Task: estimate the r2SCAN+U result for Mo5O14 (space group P-1, no. 2).
Answer: ΔE_hull 6 meV atom⁻¹ and theoretical density 4.09 g/cc

Task: estimate the r2SCAN+rVV10 shifted to the HSE06 gap result for Se (space group C2221, no. 20).
Answer: calculated energy difference ΔE (absorption onset minus band gap) 0.18 eV, photon energy hν at the 10 per micron onset of direct absorption 2.34 eV, α at 589 nm (direct transitions only) 0.00 per μm and η_max of an ideal 0.5 μm thick solar cell (direct transitions only) 15.5 %

Q: What does HSE06 with spin–orbit coupling give for electron carriers in Se3Y2 (space group C2/m, no. 12)?
A: The Seebeck coefficient α for a doping density of 1e+18/cm³ at 300 K is -473 μV/K, the Seebeck coefficient α for a doping density of 1e+19/cm³ at 300 K is -283 μV/K, the Seebeck coefficient α for a doping density of 1e+20/cm³ at 300 K is -123 μV/K and the Seebeck coefficient α for a doping density of 1e+21/cm³ at 300 K is -25 μV/K.

Q: What does HISS give for Ti2V2C3N (space group R-3m)?
A: The calculated energy gap is 0.00 eV.

Task: estimate the r2SCAN+rVV10 result for Se4Ta3Te2 (space group P3m1, no. 156).
Answer: total magnetic moment per atom 0.00 Bohr magnetons per atom

Task: estimate the rVV10 result for Hf2S2Se4Zr (space group C2/m, no. 12).
Answer: minimum optical phonon frequency ω_min at the Γ point (imaginary modes negative) 52.78 cm^-1

Task: estimate the r2SCAN+rVV10 result for Ag3OsBr2Cl6 (space group C2/m).
Answer: calculated E_g^dir 0.19 eV and calculated electronic band gap E_g with SOC included 0.00 eV

Task: estimate the PBEsol result for Y4Hg3Zn (space group P4/mmm) (at 8 GPa).
Answer: electronic density of states near the Fermi level (within about 0.2 eV) 1.057 states/eV per atom

Task: estimate the r2SCAN result for Al2Cu3Zn (space group Imma, no. 74).
Answer: V/N 12.7 A^3/atom

Q: What does r2SCAN give for the Sr 3d core level of Sr2Cu3O5 (space group Cmmm) (reference: strontium, in space group 225)?
A: The core-level-to-VBM binding energy difference is 131.74 eV, the chemical shift of the core level is -2.46 eV, the initial-state contribution to the core-level shift is -3.81 eV and the final-state contribution to the core-level shift is 1.35 eV.

Q: What does r2SCAN+rVV10 shifted to the HSE06 gap give for Na5NpTe4 (space group Immm)?
A: The refractive index n_a at 589 nm is 2.55, the index of refraction for b-polarized light (589 nm) is 2.32 and the n_c(589 nm) is 2.36.

Q: What does LDA give for Bi2Se2Te (space group R3m, no. 160) (+3% biaxial strain in the (0001) plane)?
A: The calculated energy gap is 0.25 eV.
Experimentally, unstrained Bi2Se2Te (alloy, R-3m) has a band gap of 0.25 eV (ARPES at 10-80 K).